Calculated properties

r²SCAN with independent particles and HSE06's gap predicts that ilmenite-type CuVO3 [R-3] (gap: HSE06, wavelength: 589, thickness: 500) has a spread in the absorption edge across light polarizations of 0.06 eV, an α at λ = 589 nm of 72.29 per μm, a photovoltaic efficiency limit for an absorber thickness of 500 nm of 31.1 % and an ion-clamped dielectric constant within the independent-particle approximation (IPA) of 14.00.

HSE06 gives PdUO4 [I4/mmm] a computed band gap Eg of 1.7 eV.

r²SCAN+rVV10 gives zirconium(III) chloride (ZrCl3) [P-62m] a D_calc of 3.11 g/cc and an E_coh per atom of 4.59 eV per atom. As measured, ZrCl3 (phase not stated) has a density of 3 g/cm³ (291 K).

PET-OMat-S (machine-learned potential) predicts that lead oxymolybdate (Pb2MoO5) [C2/m] (+2% uniaxial strain along [010], other dimensions held) has an energy relative to the unstrained structure of 1.367 meV atom⁻¹ and a uniaxial stress (tension positive) of 1.133 GPa.

PBEsol predicts that tantalum tungsten silicide (TaWSi4) [P4/mmm] has a (ρλ)_c of 65.78 10⁻¹⁶ Ω m².

PBE predicts that Ni Σ5(100) twist with B and Bi has an energy change on solute segregation of -1.38 eV per solute and an embrittlement energy of 0.543 eV per solute.

r²SCAN gives gadolinium rhenium carbide (Gd6ReC3) [C2/m] a D_calc of 8.53 g/cc, an energy relative to competing phases of 319 meV atom⁻¹, an E_coh per atom of 5.47 eV per atom and a DOS at EF of 0.49 per eV per atom.

r²SCAN predicts that cerium thorium oxide (CeTh2O6) [I4/mmm] has a ΔHf of -4.0 eV per atom.

GFN1-xTB (tight binding) predicts that zinc-blende Si0.5Ge0.5 (at 1 GPa) has an effective mass of electrons of 0.30 mₑ.

PBEsol gives B1 carborundum a ΔHf of 0.4 eV per atom. Measurements on SiC (phase not stated) find a formation enthalpy of -65.3 kJ/mol (298 K).

PET-OMat-S (machine-learned potential) gives Ti3CdC [Pm-3m] a ΔHf of -0.5 eV per atom.

r²SCAN gives CsCaRh4Ge4 [P4/mmm] a cell volume per atom of 22 A^3/atom.

PBEsol+DMFT at 600 K, paramagnetic predicts that cobalt(IV) oxide (CoO2) [Pbcn] (double counting: following, kelvin: 600) has a DMFT bandgap Eg in the PM phase of 0.0 eV, a DFT+DMFT mass enhancement factor of 1.6, a γ_DMFT per f.u. of 17.1 mJ/(mol K²), a maximum persistent local moment μ_loc (one Cartesian component, paramagnetic DMFT) of 0.5 μ_B and a maximum DMFT instantaneous local moment √⟨m_z²⟩ of 1.51 μ_B.

LAK gives L12 TiPd3 [Pm-3m] (remark: doubtful) a density of states N(E) averaged over approximately EF ± 0.2 eV of 0.366 states/eV per atom.

r²SCAN gives Sr2AlH4(BH4)2Cl [C2221] a ΔHf of -0.5 eV per atom.

PBEsol gives sphalerite (zinc(II) sulfide) an incompressibility of 79 GPa. As measured, ZnS (F-43m) has a bulk modulus of 77.1 GPa.

r²SCAN+rVV10 gives zavaritskite (bismuth oxide fluoride) a ΔHf of -2.0 eV per atom.

PBEsol, Reuss's bound at 300 K predicts that rock-salt zirconium monoboride has a Reuss lower bound on the bulk modulus at T = 300 K from GGA-PBEsol of 165 GPa.

DD-r²SCANH with spin-orbit coupling predicts that CdUO4 [Cmmm] has a computed band gap Eg of 4.0 eV.

r²SCAN gives Hf2IrGe [Pmc21] a ΔHf of -0.9 eV per atom.

r²SCAN+U+rVV10 gives iron(III) oxyfluoride (FeOF) [Pmn21] a D_calc of 4.59 g/cc and an energy relative to competing phases of 9 meV atom⁻¹. When FeOF (rutile, P42/mnm) is measured, the density is 4.58 g/cm³ (X-ray density, X-ray cell).

PBEsol predicts that cristobalite-type boron orthophosphate has a lowest zone-centre optic mode frequency (negative when imaginary) of 222.9 cm-1, a directionally averaged lattice thermal conductivity κL at 300 K of 48.06 W m⁻¹ K⁻¹, a lattice contribution to the thermal conductivity normal to the c axis at 300 K of 50.69 W m⁻¹ K⁻¹, a c-axis lattice thermal conductivity at 300 K of 42.80 W m⁻¹ K⁻¹ and a mean phonon thermal conductivity κph at 300 K, excluding phonon-isotope scattering of 48.27 W m⁻¹ K⁻¹.

r²SCAN+U predicts that vanadyl molybdate (VMoO5) [Cm] has a cell volume per atom of 13 A^3/atom. As measured, VMoO5 (P4/n) has a volume of 13.30 Å³/atom (diffraction).

PBE predicts that F1 I1 Yb1 [P4/nmm] has a cell volume per atom of 28 A^3/atom.